Calculations on tetragonal lanthanum vanadate [I4₁/amd, no. 141] (+3% uniaxial deformation along [001]) with DFT (PBEsol) (remark: without LO-TO splitting) yield a highest Γ-point phonon frequency of 865 cm^-1. Experimentally, unstrained LaVO4 (monazite, P21/c) has a highest zone-centre phonon of 881 cm⁻¹ (infrared).
Calculations on Hᵢ in rock-salt calcium selenide [Fm3̄m, no. 225] with r²SCAN+rVV10 with HSE06 band edges yield a (-/+) transition level above the valence band of 1.66 eV and a (-/+) transition level below the conduction band of 1.31 eV.